First-principles data

scheelite-type VYO$_{4}$, -2% (100) biaxial strain by DFT (r2SCAN) -> lattice constant c 10.98 Å, density 4.882 g/cm³, mean distance to the nearest neighbour 1.821 Å, shortest distance from V to its first shell of neighbours 1.712 Å, longest distance from V to its first shell of neighbours 1.726 Å, strain normal to the (100) plane 1.986 %; vs experiment: unstrained VYO4 (I41/a): a = 5.032, c = 11.233 Å (powder, synchrotron X-ray diffraction); unstrained VYO4 (zircon, I41/amd): density 4.21 g/cm³
rhombohedral ZnCdMgS$_{3}$ (R3m), +2% uniaxial deformation along [11$\bar{2}$0] by DFT (r2SCAN) -> lattice constant c 29.33 Å, density 3.645 g/cm³, mean distance to the nearest neighbour 2.411 Å, shortest distance from Cd to its first shell of neighbours 2.512 Å, longest distance from Cd to its first shell of neighbours 2.541 Å, mean transverse strain -0.673 %
rhombohedral RbCs$_{2}$SbF$_{6}$ (R3) by DFT (r2SCAN) (remark: doubtful: two programs disagree under PBEsol) -> lattice constant c 15.84 Å
rhombohedral H$_{6}$O$_{2}$ICl (R3m), -1% (0001) biaxial strain by HSE06+D3 (remark: doubtful: two programs disagree under rVV10) -> lattice constant c 20.74 Å
hexagonal GeSe (P6$_{3}$/mmc), +1.2% (10$\bar{1}$0) biaxial strain by DFT (r2SCAN) -> lattice constant c 7.136 Å, density 5.502 g/cm³, mean distance to the nearest neighbour 2.831 Å, shortest distance from Se to its first shell of neighbours 2.831 Å, longest distance from Se to its first shell of neighbours 2.859 Å, strain normal to the (10-10) plane -1.207 %; vs experiment: unstrained GeSe (orthorhombic, Pnma): density 5.6 g/cm³ (298 K)
rhombohedral Sr$_{4}$Te$_{3}$ (R$\bar{3}$m), -1% uniaxial deformation along [11$\bar{2}$0] by DFT (r2SCAN) -> lattice constant c 46.14 Å, density 4.215 g/cm³, mean distance to the nearest neighbour 3.326 Å, shortest distance from Te to its first shell of neighbours 3.320 Å, longest distance from Te to its first shell of neighbours 3.348 Å, mean transverse strain 0.260 %
CdGa2SnO6 (P-3m1) by r²SCAN+D3(BJ) (remark: doubtful) -> lattice constant c 13.52 Å
tetragonal SnCdSb$_{2}$ (I$\bar{4}$2d), +1.2% (100) biaxial strain by DFT (r2SCAN) -> lattice constant c 13.13 Å, density 5.577 g/cm³, mean distance to the nearest neighbour 2.839 Å, shortest distance from Cd to its first shell of neighbours 2.837 Å, longest distance from Cd to its first shell of neighbours 2.837 Å, strain normal to the (100) plane -1.379 %
tetragonal Fe$_{3}$B (I$\bar{4}$2m), -1.2% (100) biaxial strain by DFT (PBEsol) -> lattice constant c 4.095 Å, density 8.154 g/cm³, mean distance to the nearest neighbour 2.101 Å, shortest distance from Fe to its first shell of neighbours 2.085 Å, longest distance from Fe to its first shell of neighbours 2.778 Å, strain normal to the (100) plane 1.080 %; vs experiment: unstrained Fe3B (tetragonal, I-4): density 7.3 g/cm³ (theoretical density)